Zr2IrPd (P21/m, No. 11) by DFT-r2SCAN -> absorption of a small sphere in water (400 to 700 nm) 13 μm²/μm³, absorption of a small sphere in water (700 to 1350 nm) 5.3 μm²/μm³
Zr6O (P-31m, No. 162), (10-10)-oriented surface, outermost layer 2 Zr, subsurface Zr2O by DFT-r2SCAN -> work function 3.04 eV
Zr3AuO (Cmcm) by DFT-r2SCAN -> absorption of a small sphere in water (400 to 700 nm) 16 μm²/μm³, absorption of a small sphere in water (700 to 1350 nm) 4.2 μm²/μm³
beta-Li3TaO4 (C2/c, No. 15) by GW (G₀W₀@r²SCAN) -> theoretical least direct gap 7.28 eV, quasiparticle weight at valence top 0.78, quasiparticle weight at conduction bottom 0.82, theoretical band gap with spin-orbit coupling 7.15 eV, theoretical least direct gap with spin-orbit coupling 7.24 eV; vs expt.: smallest direct gap 4.85 eV (diffuse reflectance)
InAlCl4 (Pnma) by r²SCAN+rVV10 -> mean Bader basin volume (In) 32.1 Å³, mean Bader basin volume (Al) 4.5 Å³, mean Bader basin volume (Cl) 33.1 Å³
SrAl2S4 (Fddd, No. 70), F replacing S (FS), site multiplicity 32, Wyckoff letter h, frac. coords 0.01 0.35 0.5 by DFT-HSE06 -> transition level above valence band (+1/-1) 3.43 eV, transition level below conduction band (+1/-1) 1.38 eV
NbTc2Ge (Fm-3m, No. 225), (110)-oriented surface by RPBE -> adsorption energy of H by RPBE -0.63 eV, adsorption energy of S by RPBE -2.96 eV, adsorption energy of H less that of S by RPBE 2.34 eV
Cs4K3NaBr8 (R-3m) by r²SCAN+rVV10 -> volume 39.3 Å³/atom
NdOBr(001)/InP(110) junction by r²SCAN+rVV10 -> work of separation 0.297 J/m², shortest distance across 3.03 Å, interface dipole -0.282 eV
Hf5TaOs4 (P4/mmm) by DFT-r2SCAN -> theoretical band gap 0.00 eV
Sm2CdGe2 (P4/mbm) by DFT-r2SCAN -> wavelength (dip in reflectance) 490 nm, reflectance (dip in reflectance) 48 %
BaCdCl4 (P4/nbm, No. 125) by r²SCAN+SOC -> valence spin splitting 0.00 meV, valence spin splitting coefficient α 0.00 eV Å, conduction spin splitting 0.00 meV, conduction spin splitting coefficient α 0.00 eV Å
ScTaAl2 (Pmmm) by DFT-r2SCAN -> absorption of a small sphere in water (400 to 700 nm) 15 μm²/μm³, absorption of a small sphere in water (700 to 1350 nm) 5.7 μm²/μm³
P63/m Nb3S4(11-20) on R-3m GaGeTe(0001) by r²SCAN+rVV10 -> shortest distance across 3.10 Å, interface dipole 0.65 eV
Cu2Ta4O11 (C2/c, No. 15) by DFT-HSE06 -> theoretical least direct gap 2.84 eV, density 8.19 g/cm³, energy above competing phases 20 meV/atom
Pt2Se3S (P-3m1, No. 164), 300 K by r²SCAN+rVV10 -> median speed (heat carriers along the best direction) 2.1 km/s, median lifetime (heat carriers along the best direction) 40 ps